DFT results

ScPd$_6$Si$_2$ [No. 189]
functional: PET-MAD-S 1.6 (machine-learned potential)
V/N: 15 Å³ per atom

amorphous phosphorus-selenium (11 at.% P and 89 at.% Se)
functional: r2SCAN+rVV10
remark: a learned potential made the glass; this method failed its lab check; its conductivities tend to be low
κ$_{AF}$(600 K): 0.137 W/(m K)

PdSi$_2$P$_3$ [No. 44]
functional: r²SCAN
elastic modulus c$_{44}$: 76.5 GPa
elastic modulus c$_{55}$: 67.1 GPa
elastic modulus c$_{66}$: 31.8 GPa

wolframite-type NiMoO$_4$ [No. 13]
functional: r2SCAN+U
AFM ordering temperature (T$_N$): 39 K
mean-field transition temperature T$_{MF}$: 54 K
paramagnetic Curie temperature θ$_p$: -25 K
energy width of the spin-wave spectrum: 20 meV
maximum spin-wave velocity: 7.7 km/s
velocity of the slowest spin waves: 1.7 km/s
experiment: Néel temperature = 60 K

FeTe [No. 67]
functional: r2SCAN+rVV10
electron effective mass along a: 1.1 m_e
effective mass of electrons along the crystallographic b axis: 1.3 m_e
electron effective mass along [001]: 1.9 m_e

VAu$_2$Zn [No. 123]
functional: r²SCAN
volume dependence of the magnetic moment, ∂ln m/∂ln V: 0.96
hydrostatic bulk modulus: 137 GPa

Ba2UZrO6 [C2/m]
functional: r2SCAN+U
effective mass of holes in the b direction: 4.0 m_e
effective hole mass parallel to a: 8.0 m_e

NaAg$_2$ScCl$_6$ [No. 146]
functional: HSE
theoretical energy band gap: 4.2 eV